Calculated properties

formula; symmetry; system; method; V/N [Å3/atom]; expt.
L12 Pt3Ag; Pm-3m; -; GGA-PBE; 15.9; volume 14.83 Å³/atom (diffraction)
RhTa3; Pm-3m; -; r²SCAN; 17.1; -
BaLiP7; P2_13; -; r2SCANh; 26.4; -
β-copper monoiodide; P-3m1; -; r2SCAN+rVV10; 26.2; CuI (F-43m): volume 29.08 Å³/atom (diffraction)
ZnHgCoCr; P4mm; at 8 GPa; SevenNet-l3i5 (machine-learned potential); 14.1; -
rock-salt magnesium selenide; Fm-3m; at 1.5 GPa; PW91; 20.4; -
chalcostibite copper antimony disulphide; Pnma; -; r2SCAN+rVV10; 21.1; volume 20.70 Å³/atom (diffraction)
rhombohedral chromic sulfide; -; -; GGA-PBE; 16.9; -
half-Heusler lithium zinc nitride; -; -; LDA; 9.1; volume 9.67 Å³/atom (diffraction)
LaCsO2; P6_3/mmc; -; r2SCAN+rVV10; 20.8; -
orthorhombic perovskite bismuth indate; Pna2_1; -; r²SCAN; 14.2; volume 13.99 Å³/atom (diffraction)
MgSrO2; P4/mmm; -; LDA; 13.4; -
LiSr2BeB3O8; P2_1/c; -; r²SCAN; 11.4; volume 11.46 Å³/atom (293 K, diffraction)
Ir2KO6; P-31m; -; r²SCAN; 15.3; -
PbZr3Hf2Sb3; Cmcm; -; r2SCAN+rVV10; 22.0; -
Ba2MgCl6; P-62m; -; r2SCAN+rVV10; 25.0; -
GaCuBa; P-6m2; -; r²SCAN; 26.8; -
tetragonal PbTiO3; P4mm; -; optB88-vdW; 12.9; volume 12.62 Å³/atom (298 K, diffraction)
AlB2-type yttrium diboride; -; at 12 GPa; MACE-MPA-0 (machine-learned potential); 11.2; YB2 (P6/mmm) at ambient pressure: volume 12.12 Å³/atom (diffraction)
Pd3Cs2S4; Fmmm; -; GGA-PBE; 28.3; Pd3Cs2S4 (C2/m): volume 25.94 Å³/atom (diffraction)
Be7Ni3Sc2; P6/mmm; -; r²SCAN; 11.1; -
Y3Ni4Si4; Immm; -; r²SCAN; 16.5; -
C15 Al2Sr; -; -; PET-OMAD-S (machine-learned potential); 22.9; -
NiAs-type PtBi; P63/mmc; -; PET-OMAD-S (machine-learned potential); 22.6; volume 22.13 Å³/atom (diffraction)